Computed values

## LaCr2Ge2C (space group P4/mmm)
PBEsol+DMFT results
γ_el: 22.806 mJ/(mol K²)

## ThIrGa (space group P-62m)
r²SCAN results
E above hull: 0.0 meV/atom
cohesive energy per atom: 6.29 eV/atom
density of states at the Fermi level: 0.57 per eV per atom
unrenormalised electronic heat capacity coefficient: 4.05 mJ/(mol K²)
ρ: 13.31 g cm⁻³
DFT+SOC formation energy: -0.989 eV/atom

## Cr2Ni9Sn (space group P4/mmm)
r²SCAN results
E above hull: 30 meV/atom
cohesive energy per atom: 4.36 eV/atom
density of states at the Fermi level: 0.97 per eV per atom
unrenormalised electronic heat capacity coefficient: 27.5 mJ/(mol K²)
ρ: 9.03 g cm⁻³
DFT+SOC formation energy: -0.015 eV/atom

## V3PdN (space group Pm-3m)
PBEsol results
lowest ω_opt(Γ) (< 0 if imaginary): 164.0 cm-1
average linear thermal expansion coefficient at 300 K: 6.681 ppm/K
Grüneisen parameter at 300 K: 1.699
constant-pressure heat capacity (Cp) at 300 K: 106.90 J/(mol K)
absolute entropy at 298.15 K: 125.15 J/(mol K)

## SrLaAu3 (space group Cmcm)
PBEsol, harmonic, at constant volume results
vibrational heat capacity at 298 K from PBEsol harmonic phonon calculations: 123.0 J/(mol K)

## RuCo2Ni2 (space group R-3m), (0001) plane strained biaxially by -0.8%
PBEsol+DMFT results
γ_el: 57.20 mJ/(mol K²)

## hexagonal close-packed iridium (Ir)
PET-OMAD-S (machine-learned potential) results
average linear thermal expansion coefficient at 300 K: 8.018 ppm/K
Grüneisen parameter at 300 K: 3.067
constant-pressure heat capacity (Cp) at 300 K: 24.47 J/(mol K)
absolute entropy at 298.15 K: 35.46 J/(mol K)
lab value: Ir (Fm-3m): linear thermal expansion coefficient 6.8 10⁻⁶/K (293 K), Grüneisen parameter 1.97, heat capacity 25.1 J/(mol K) (298.15 K, evaluated compilation), standard entropy 35.5 J/(mol K) (298.15 K, evaluated compilation)

## HoTi2Ga4 (space group I4/mmm)
r²SCAN results
E above hull: 13 meV/atom
density of states at the Fermi level: 0.51 per eV per atom
unrenormalised electronic heat capacity coefficient: 8.33 mJ/(mol K²)
ρ: 7.30 g cm⁻³
total magnetization excluding 4f moments: 0.00 μB per formula unit

## Ca4Mg (space group C2/m)
r²SCAN results
E above hull: 24 meV/atom
cohesive energy per atom: 2.02 eV/atom
density of states at the Fermi level: 1.02 per eV per atom
unrenormalised electronic heat capacity coefficient: 12.00 mJ/(mol K²)
ρ: 1.58 g cm⁻³

## Ti3Pt2PdCu2Al (space group Amm2)
PBEsol+DMFT results
γ_el: 27.549 mJ/(mol K²)

## HfZrCo2Pt2Zn2 (space group P-4m2), with the lattice vectors of HfZrCo2Ni2Zn2
PBEsol+DMFT results
γ_el: 21.592 mJ/(mol K²)

## Ti2GeSi2 (space group Immm), with the lattice vectors of Ti2PtSi2
PBEsol+DMFT results
γ_el: 9.850 mJ/(mol K²)

## Ba4AgTe3 (space group Pmmm)
r²SCAN+rVV10 results
E above hull: 97 meV/atom
cohesive energy per atom: 4.00 eV/atom
density of states at the Fermi level: 0.70 per eV per atom
unrenormalised electronic heat capacity coefficient: 13.28 mJ/(mol K²)
ρ: 5.09 g cm⁻³
DFT+SOC formation energy: -1.544 eV/atom

## CaBi2Te4 (space group R-3m)
r²SCAN+rVV10 results
heat capacity C_v at 50 K: 100.1 J/(mol K)
heat capacity C_v at 100 K: 147.0 J/(mol K)
heat capacity C_v at 200 K: 166.6 J/(mol K)
heat capacity C_v at 298 K: 170.8 J/(mol K)
heat capacity C_v at 600 K: 173.6 J/(mol K)
heat capacity C_v at 1000 K: 174.3 J/(mol K)

## SrNiPt (space group P-6m2)
r²SCAN results
E above hull: 99 meV/atom
cohesive energy per atom: 4.55 eV/atom
density of states at the Fermi level: 0.41 per eV per atom
unrenormalised electronic heat capacity coefficient: 2.88 mJ/(mol K²)
ρ: 8.74 g cm⁻³
DFT+SOC formation energy: -0.479 eV/atom

## VNi6Rh2 (space group C2/m)
r²SCAN results
E above hull: 39 meV/atom
cohesive energy per atom: 4.95 eV/atom
density of states at the Fermi level: 0.82 per eV per atom
unrenormalised electronic heat capacity coefficient: 17.37 mJ/(mol K²)
ρ: 9.73 g cm⁻³

## TbMnCoSi2 (space group I-4m2)
PBEsol+DMFT results
γ_el: 36.070 mJ/(mol K²)

## AcSbS3 (space group P21/c)
PET-OMat, harmonic, on a structure that the potential relaxed and DFT didn't results
ω_upper/ω_lower of the lowest phonon gap (MLIP, 1 if none): 1.16
E_ZP (ML potential): 29.7 meV/atom
harmonic lattice entropy at 298 K from ML force field phonons: 187.5 J/(mol K)

## Sc5PTe4 (space group R-3m)
r²SCAN results
E above hull: 72 meV/atom
cohesive energy per atom: 4.64 eV/atom
density of states at the Fermi level: 0.62 per eV per atom
unrenormalised electronic heat capacity coefficient: 14.6 mJ/(mol K²)
ρ: 5.28 g cm⁻³
DFT+SOC formation energy: -1.371 eV/atom

## CdZn4Se5 (space group R3m)
r²SCAN results
heat capacity C_v at 50 K: 88 J/(mol K)
heat capacity C_v at 100 K: 171 J/(mol K)
heat capacity C_v at 200 K: 224 J/(mol K)
heat capacity C_v at 298 K: 238 J/(mol K)
heat capacity C_v at 600 K: 246 J/(mol K)
heat capacity C_v at 1000 K: 248 J/(mol K)

## TiFeRuGe (space group F-43m)
r²SCAN results
heat capacity C_v at 50 K: 10.8 J/(mol K)
heat capacity C_v at 100 K: 45.6 J/(mol K)
heat capacity C_v at 200 K: 79.6 J/(mol K)
heat capacity C_v at 298 K: 90.0 J/(mol K)
heat capacity C_v at 600 K: 97.2 J/(mol K)
heat capacity C_v at 1000 K: 98.8 J/(mol K)

## YSc3Zn2 (space group Pmc21)
r²SCAN results
E above hull: 24 meV/atom
cohesive energy per atom: 3.46 eV/atom
density of states at the Fermi level: 0.44 per eV per atom
unrenormalised electronic heat capacity coefficient: 6.24 mJ/(mol K²)
ρ: 4.47 g cm⁻³

## HfTiVN3 (space group Imm2)
PBEsol+DMFT results
γ_el: 27.960 mJ/(mol K²)

## Nb2Ir3 (space group I4/mmm)
PBEsol+DMFT results
γ_el: 10.945 mJ/(mol K²)

## B2 YRh (space group Pm-3m)
r²SCAN, harmonic, at constant volume results
molar heat capacity at constant volume at 298 K (harmonic, r²SCAN): 48.2 J/(mol K)

## Sr3Zn4In2 (space group C2/m)
r²SCAN results
E above hull: 28 meV/atom
cohesive energy per atom: 2.15 eV/atom
density of states at the Fermi level: 0.52 per eV per atom
unrenormalised electronic heat capacity coefficient: 10.98 mJ/(mol K²)
ρ: 5.29 g cm⁻³

## MnFeSi (space group Pnma)
r²SCAN results
E above hull: 0.0 meV/atom
cohesive energy per atom: 4.54 eV/atom
density of states at the Fermi level: 0.29 per eV per atom
unrenormalised electronic heat capacity coefficient: 2.04 mJ/(mol K²)
ρ: 6.28 g cm⁻³

## Nb3W2Mo (space group Amm2)
PBEsol+DMFT results
γ_el: 9.498 mJ/(mol K²)

## Ti8V3CrIr4 (space group Pm-3m)
PBEsol+DMFT results
γ_el: 84.74 mJ/(mol K²)

## Y3Pt2Ni3 (space group P-62m)
PBEsol+DMFT results
γ_el: 8.912 mJ/(mol K²)

## HfZrRh (space group P4/mmm)
r²SCAN results
E above hull: 15 meV/atom
cohesive energy per atom: 6.45 eV/atom
density of states at the Fermi level: 0.69 per eV per atom
unrenormalised electronic heat capacity coefficient: 4.89 mJ/(mol K²)
ρ: 10.9 g cm⁻³
DFT+SOC formation energy: -0.622 eV/atom

## KBaGaIrO6 (space group F-43m)
a learned potential, harmonic, on a structure that the potential relaxed and DFT didn't results
ω_upper/ω_lower of the lowest phonon gap (MLIP, 1 if none): 1.08
E_ZP (ML potential): 57.9 meV/atom
harmonic lattice entropy at 298 K from ML force field phonons: 215 J/(mol K)